A manganese atom occupying a cadmium lattice site (MnCd) (site 3 of 3) in ordered Mg0.4Cd0.6S0.8Se0.2 [R3m, no. 160] (16.7% Mn) was studied in LDA, where its total spin moment ms of the cell equals 5 Bohr magnetons and its highest spin moment of any atom equals 4.282 Bohr magnetons.

A neutral Se-on-S antisite (next to 3 Ga) in In2Ga2SSe3 [Pm] (32-atom cell, from the pure elements) was studied in r2SCAN+D4 (remark: doubtful: it includes the strain energy of another functional's geometry), where its energy of formation equals 0.2 eV.

Within r2SCAN+rVV10, Na3Mn2Se4 [C2/c, no. 15] is found to have an average Bader volume per Na atom of 9.8 Å^3, an average Bader volume per Mn atom of 13.9 Å^3 and an average Bader volume per Se atom of 38.6 Å^3.

Ca3PdGa3 [C2/m] was studied in r2SCAN, where its imaginary part of the interband dielectric function at 0.5 eV equals 78, its imaginary part of the interband dielectric function at 0.75 eV equals 40, its imaginary part of the interband dielectric function at 1 eV equals 25, its imaginary part of the interband dielectric function at 1.25 eV equals 24, its imaginary part of the interband dielectric function at 1.5 eV equals 23 and its imaginary part of the interband dielectric function at 2 eV equals 13.

Within r2SCAN shifted to the HSE06 gap, K2CAsPO7 [P21/m, no. 11] is found to have a zero-frequency electronic refractive index of 1.59, an ε∞ of 2.54, a 589 nm refractive index of 1.62, a long-wavelength Δn of 0.049, a double refraction for 589 nm light of 0.061 and an Abbe number of 41.

WMo2Cl12 [P-31m, no. 162] was studied in r2SCAN+U+rVV10, where its modulus of the Mo atomic spin moment with SO coupling equals 2.12 Bohr magnetons.

Within r2SCAN, CaFeAl9 [P63/mmc, no. 194] is found to have a partial DOS of Ca 3d states at EF per eV and Ca atom of 0.14, a partial DOS of Fe 3d states at EF per eV and Fe atom of 0.45 and a partial DOS of Al 3p states at EF per eV and Al atom of 0.23.

NbAuAl2 [P4/mmm, no. 123] (+1% biaxial strain in the (100) plane) was studied in r2SCAN, where its lowest ω_opt(Γ) (< 0 if imaginary) equals 73.96 cm-1.

A gadolinium atom occupying a silver lattice site (Gd_Ag) in Ag2VO2(AsO4) [P-1, no. 2] (site 2i at 0.11 0.39 0.21) was studied in r2SCAN with HSE06 band edges (remark: further charges may be stable), where its number of unpaired electrons outside 4f shells in charge state +2 equals 0.00 and its number of unpaired electrons outside 4f shells in charge state +1 equals 1.

MnFe2Co [I4/mmm, no. 139] was studied in r2SCAN, where its bulk modulus B0 equals 151 GPa.

BaAu4Si2 [Cmmm, no. 65] was studied in r2SCAN, where its C11 equals 145 GPa, its C12 equals 65.7 GPa, its C13 equals 37.3 GPa, its C22 equals 96.7 GPa, its C23 equals 58.4 GPa and its C33 equals 135 GPa.

MgTa2B6 [P6/mmm] was studied in r2SCAN, where its product of resistivity and electron mean free path along the least favourable axis equals 23.7 ×10⁻¹⁶ Ω m².

La3ScS [Pm-3m] was studied in M06-SX, where its calculated Eg equals 0.0 eV.

AlHf2Ti [P4/mmm] was studied in HSE06, where its lowest ω_opt(Γ) (< 0 if imaginary) equals 93.02 cm-1.

When MoSe2 (P63/mmc) is measured, the size of the birefringence is 1.44 (layered, uniaxial, at 1550 nm, optically negative, spectroscopic ellipsometry) and the refractive index is 4.8 (2H, at 630 nm, Kramers-Kronig reflectivity). Within HSE06, on the structure from r2SCAN+D4, of the electrons alone, at long wavelengths, 2H-MoSe2 is found to have a HSE06-calculated refractive-index anisotropy Δn of 1.474 and a refractive index n (HSE06) of 3.549.

Within rev-vdW-DF2, Nb2C [P-3m1, no. 164] is found to have a cell volume per atom of 14 Å³/atom.

CuInGeS4 [I-4, no. 82] was studied in r2SCAN, where its mean force-constant self-term for Cu equals 61 N/m, its mean force-constant self-term for In equals 154 N/m, its mean force-constant self-term for Ge equals 251 N/m and its mean force-constant self-term for S equals 146 N/m.

Within r2SCAN+rVV10, the (110) face of ZnAl2Te4 [I-4, no. 82] (outermost layer a half layer of AlTe2, subsurface Te) is found to have a calculated surface electronic gap of 1.30 eV.

The (110) face of Au4GeBi2 [P21/m, no. 11] (9.0 Å film) was studied in HSE06, where its electron work function equals 4.2 eV.

Within r2SCAN, FeRhGa2 [P4/mmm, no. 123] is found to have a max. atomic-sphere spin moment ms of 2.37 Bohr magnetons.

FeMo3S4 [P-1] was studied in r2SCAN, where its conduction-band density-of-states effective mass equals 6.3 m₀, its effective density of states for electrons at room temperature equals 3.9e+20 cm⁻³, its ΔE to next CB (same spin) equals 0.00 eV, its hole effective mass mh* equals 2.6 m₀, its density-of-states mass md* for holes equals 4.5 m₀ and its valence-band effective DOS at room temperature equals 2.4e+20 cm⁻³.

Within r2SCAN, YMn2Si2C [P4/mmm] is found to have a relative change in magnetic moment per unit volumetric strain, (dM/M)/(dV/V) of 1.87 and a B of 124 GPa.

Within r2SCAN, Ta3MoAs4 [C2, no. 5] is found to have an E_f of -0.5 eV per atom.

Within HSE06, Cs2Be2F7 [C2/m, no. 12] is found to have a calculated Eg of 0.0 eV.

Within r2SCAN, V3Ni [Pm-3n] is found to have a shear modulus of 105 GPa and an E-modulus of 269 GPa.

alpha-dicalcium silicate hydrate (Ca2SiO3(OH)2) was studied in r2SCAN, where its E_f equals -2.7 eV per atom.

HfLaSiON glass (21.6 at.% Hf, 10.4 at.% La, 6.6 at.% Si, 40.6 at.% O and 20.9 at.% N) was studied in r2SCAN+rVV10 (remark: a learned potential made the glass), where its average Born effective charge of Hf equals 4.67 e, its average Born effective charge of La equals 4.24 e, its average Born effective charge of N equals -3.03 e, its average Born effective charge of O equals -2.55 e and its average Born effective charge of Si equals 3.34 e.

Within r2SCAN+rVV10, In5Bi3 [I4/mcm] is found to have a percentage change in lattice constant a for a volume change of 1% of 0.27 and an axial strain εc (%) at a volume strain of 1% of 0.45.

perovskite EuNiO3 [Pnma, no. 62] was studied in r2SCAN+U, where its magnetisation μ0M equals 1.50 T and its Fermi-level spin polarization equals 100 %.

Within r2SCAN+rVV10, C14H14B2CuN2O8S4 [P-1, no. 2] is found to have an E_f of -0.5 eV per atom.

Experimentally, BeAlSiO4(OH) (P21/c) has a refractive index of 1.655 (euclase, single crystal, at 589 nm, single value) and a size of the birefringence of 0.02 (euclase, at 589 nm). Within PBE0, euclase (BeAlSiO4(OH)) (remark: of the electrons alone, at long wavelengths) is found to have a refraction index of 1.64 and a Δn of 0.0195.

Measurements on undoped In2Ge2O7 (C2/m) find a band gap of 4.43 eV. A platinum atom occupying a germanium lattice site (PtGe) in monoclinic In2Ge2O7 (1 in 6) was studied in MS1, where its calculated largest energy gap near the Fermi level equals 1.036 eV and its calculated ε(lowest unoccupied) − ε(highest occupied) equals 1.036 eV.